Task: estimate the PBE result for BeAl2Si2 (I-42d, No. 122).
Answer: volume 18.7 Å³ per atom

Q: What does r2SCAN give for Ta3Si (I-4, No. 82)?
A: The volume is 16.8 Å³ per atom.

In experiments on NaLiTe (Pnma), the volume is 25.07 Å³/atom (diffraction).
Task: estimate the r²SCAN+rVV10 result for NaLiTe (P6_3/mmc, No. 194).
Answer: volume 24.3 Å³ per atom

When Li2AgAl (F-43m) is measured, the volume is 16.00 Å³/atom (diffraction).
Task: estimate the PBEsol result for Li2AgAl (F-43m, No. 216).
Answer: volume 15.1 Å³ per atom